Simulation summary

| Crystal | Symmetry | System | experiment | Method | Remark | Result |
|---|---|---|---|---|---|---|
| Co6OF11 | P1 | - | - | HSE06 | - | largest magnitude of the magnetisation integrated over one Co-centred atomic sphere 2.87 Bohr magnetons; largest magnitude of the magnetisation integrated over one O-centred atomic sphere 0.35 Bohr magnetons |
| Ag3Bi3ZrS8 | R-3m | - | - | r2SCAN | - | electron band mass 0.31 m_e |
| layered perovskite Sr2TiO4 | - | - | volume = 13.58 Å³/atom (diffraction) | HSE06 | - | volume 13.6 Å³ per atom |
| NiCuZn4 | C2/m | - | - | r2SCAN | - | interband ε_2 at 3 eV 15; interband ε_2 at 5 eV 7.0 |
| VWO4 | Cmmm | - | - | r2SCAN | - | μ_V 1.50 Bohr magnetons; μ_W 0.14 Bohr magnetons |
| LaZnPO | P4/nmm | lithium substitutional on zinc, in the growth limit that most favours this defect | - | r2SCAN with HSE06 band edges | - | formation energy (E_F = E_g/2) -0.31 eV |
| CsK2AsO4 | I-42m | external pressure of 5 GPa | - | PBEsol | - | min. optical phonon freq. at Γ (imag. as negative) 55.29 cm-1; direction-averaged optical dielectric constant 2.870; isotropically averaged refractive index n(λ → ∞) 1.694; birefringence (n_e − n_o) -0.002 |
| LiBiCl6 | P312 | - | - | LDA | without LO-TO splitting | highest phonon wavenumber at q = 0 (without LO–TO splitting) 319 cm-1 |
| ThCr2Si2-type BaRu2As2(001) | I4/mmm | slab: large | - | r2SCAN | - | meta-GGA (r2SCAN) adsorption energy for *C 2.81 eV; meta-GGA (r2SCAN) adsorption energy for *O -0.46 eV; r²SCAN adsorption energy difference ΔE_C* − ΔE_O* 3.27 eV |
| La3Co7Al2 | R-3m | - | - | r2SCAN | - | resistivity × MFP, worst axis 33.8 ×10⁻¹⁶ Ω m² |
| YSi | Pnma | - | YSi (Bf, Cmcm): density = 4.5 g/cm³ | r2SCAN | - | elastic shear modulus 71.1 GPa; Young's modulus 170 GPa; Poisson ratio 0.20; ρ_calc 4.47 g/cm³; modulus of hydrostatic compression 93.4 GPa; universal elastic anisotropy (A_U) 0.18 |
| Cmcm YGe(010) contact on Pn-3m Cu2O(110) | - | - | - | r2SCAN+rVV10 with HSE06 band edges | this method failed a lab check: a barrier's change between two metals on one substrate | Schottky barrier to the conduction band 0.617 eV; Schottky barrier to the valence band 1.34 eV |
| CeYO2S | P3m1 | - | - | r2SCAN | - | zz component of the Y electric-field-gradient tensor in its principal axis system 0.52 ×10²¹ V/m²; η of the EFG at Y 0.00; zz component of the S electric-field-gradient tensor in its principal axis system 1.26 ×10²¹ V/m²; η of the EFG at S 0.00; S quadrupolar coupling constant C_Q (absolute value) 2.11 MHz; highest nuclear quadrupole resonance frequency of sulfur 1.06 MHz |
| LiErO2 | I4_1/amd | electrons as charge carriers | - | r2SCAN + SOC | - | thermoelectric power (TEP) at 600 K with doping of 1e+18 per cubic centimetre -486 uV/K; thermoelectric power (TEP) at 600 K with doping of 1e+19 per cubic centimetre -291 uV/K; thermoelectric power (TEP) at 600 K with doping of 1e+20 per cubic centimetre -120 uV/K |
| La6Bi3SbSe2 | C2/m | - | - | r2SCAN+rVV10 | - | per-atom electron population of the occupied La(5d) states 2.0; per-atom electron population of the occupied La(4f) states 0.2; occupied La 4f band center relative to the Fermi level -1.92 eV; per-atom electron population of the occupied Bi(6s) states 1.6; occupied Bi 6s band center relative to the Fermi level -10.77 eV; per-atom electron population of the occupied Bi(6p) states 3.7 |
| Nb6VPd | I4/mmm | - | - | r2SCAN | - | per-atom electron population of the occupied Nb(4d) states 4.2; occupied Nb 4d band center relative to the Fermi level -1.96 eV; per-atom electron population of the occupied V(3d) states 3.9; occupied V 3d band center relative to the Fermi level -1.32 eV; per-atom electron population of the occupied Pd(4d) states 9.1; occupied Pd 4d band center relative to the Fermi level -4.14 eV |
| BaGe2 | Pnma | - | - | r2SCAN+rVV10 | - | largest principal value of the r2SCAN BTE lattice thermal conductivity tensor at 300 K 1.31 W/(m·K) |
| Sr2FeSi2O7 | P-421m | - | - | r2SCAN+U | - | magnetization M 0.00 μB/atom |
| C15 ZrMo2 | Fd-3m | - | - | PBE | - | magnetization M 0.00 μB/atom |
| C4H16CaCl2N8O4 | P21/c | - | - | HSE06 | - | calculated min. direct gap 6.94 eV; calculated band gap including spin-orbit coupling 6.87 eV |
| CuCo2Sn | P4/mmm | - | - | BLYP | doubtful: it includes the strain energy of another functional's geometry | formation enthalpy 0.40 eV per atom |
| C14H10In2Cl4O4 | P-1 | cell parameters taken from C14H10Al2Cl4O4 | - | r2SCAN+D3(BJ) | - | calculated band gap 3.38 eV |
| ScSiSe3 | R-3 | I on Se's site, in the growth that favours it most | - | r2SCAN+rVV10 with HSE06 band edges | - | energy of formation for net charge +1 with the electron chemical potential at the VBM -0.13 eV; energy of formation for net charge 0 with the electron chemical potential at the VBM 1.79 eV |
| Ca2MnVO7 | Cm | - | - | r2SCAN+U | - | second-order elastic constant C11 131 GPa; second-order elastic constant C12 56.1 GPa; second-order elastic constant C13 67.3 GPa; second-order elastic constant C22 103 GPa; second-order elastic constant C23 68.4 GPa; second-order elastic constant C33 113 GPa |